Simulation summary

We ran DFT-r2SCAN on CeNiP (P6₃/mmc, hexagonal) and found that its magnetic moment on the nickel atom is -0.13 μ_B.
When Ir₃Zn (P6̄m2, hexagonal) (keeping the Co₃Zn lattice) is calculated with MACE-MPA-0 (machine-learned potential), the lowest Γ-point phonon frequency excluding acoustic modes (imaginary reported as negative) is 100.8 cm-1.
When K3Bi3SnTe8 (R-3m) is calculated with r2SCAN+rVV10, the shortest Sn–Te bond length is 2.98 Å, the shortest Bi–Te bond length is 3.13 Å and the shortest K–Te bond length is 3.50 Å.
We ran DFT-HSE06 on Ba2AuSb (Fm-3m) and found that its theoretical largest energy gap near the Fermi level is 0.993 eV and its theoretical E_LUMO − E_HOMO is 0.993 eV.
We ran DFT-r2SCAN on Y₄AsS₃ (I4/mmm, tetragonal) (remark: metallic, and in good metals electrons carry most of the heat) and found that its κe (Wiedemann–Franz, 300 K) is 34 W/(m·K), its bulk modulus divided by modulus of rigidity is 1.72, its longitudinal sound velocity is 5.79 km s⁻¹, its shear wave velocity is 3.31 km s⁻¹, its average speed of sound is 3.68 km s⁻¹, its Debye temperature is 391 K and its amorphous limit of the lattice thermal conductivity is 0.88 W/(m·K).
When NaAg₄Cl₅ (I4/mmm, tetragonal) (+1.5% uniaxial deformation along [001]) is calculated with HISS+SOC, the theoretical bandgap is 3.28 eV.
We ran G0W0@r2SCAN on Tl₂TeI₆ (P2₁/c, monoclinic) (structure relaxed with r2SCAN+rVV10) and found that its theoretical direct gap Eg^dir is 2.59 eV. Measurements on it find an optical gap of 1.47 eV (optical).
When the 121Sb Mössbauer parameters of Sn₄Sb₂AsSe (Fmm2, orthorhombic) is calculated with r2SCAN+rVV10, the Sb IS vs. InSb is -1.09 mm/s and the Sb Mössbauer quadrupole coupling constant e²qQ is -1.56 mm/s.
We ran DFT-r2SCAN on Sr₂NiRh₄Sb₃ (P4̄m2, tetragonal) and found that its E_f is -0.64 eV/atom.
We ran r2SCAN+rVV10 on C6H13N3O9S2 (P-1) and found that its avg. Bader vol. (C) is 9.2 Å³, its avg. Bader vol. (H) is 3.2 Å³, its avg. Bader vol. (O) is 17.4 Å³, its avg. Bader vol. (N) is 14.3 Å³ and its avg. Bader vol. (S) is 3.9 Å³.
We ran r2SCAN+D3(BJ)-ATM on zinc orthogermanate (Zn₂GeO₄) (I4̄2d, tetragonal) (under 9 GPa pressure) and found that its lowest Γ-point phonon frequency excluding acoustic modes (imaginary reported as negative) is 71.60 cm-1, its direction-averaged optical dielectric constant is 3.609, its orientationally averaged refractive index in the long-wavelength limit is 1.900 and its optical birefringence (extraordinary minus ordinary) is -0.020. In experiments on Zn2GeO4 (R-3) at ambient pressure, the refractive index is 1.769 (at 589 nm, middle principal value).
We ran DFT-r2SCAN on La₃Bi₅O₁₂ (I4̄3m, cubic) and found that its 5d orbital population per La atom (occupied states) is 1.1, its centroid of the occupied La 5d PDOS (E_VBM = 0) is -2.35 eV, its 4f orbital population per La atom (occupied states) is 0.2, its centroid of the occupied La 4f PDOS (E_VBM = 0) is -1.44 eV, its 6s orbital population per Bi atom (occupied states) is 1.6 and its centroid of the occupied Bi 6s PDOS (E_VBM = 0) is -8.01 eV.
When HgInZrI₆ (P312, trigonal) is calculated with r2SCAN+rVV10 shifted to the HSE06 gap, the real part of the refractive index at 589 nm with the electric field perpendicular to c is 2.42 and the real part of the refractive index for E ∥ c at 589 nm is 2.50.
When In₂ScAlAs₄ (R3m, rhombohedral) (keeping the In₂GaAlAs₄ lattice) is calculated with DFT-r2SCAN, the lowest Γ-point phonon frequency excluding acoustic modes (imaginary reported as negative) is 23.50 cm-1.
When BaAg₃As₂ (C2/m, monoclinic) is calculated with DFT-HSE06, the theoretical bandgap is 0.00 eV.
We ran DFT-HSE06 on zirconium(II) iodide (ZrI₂) (P2₁/m, monoclinic) and found that its theoretical single-layer band gap is 0.85 eV.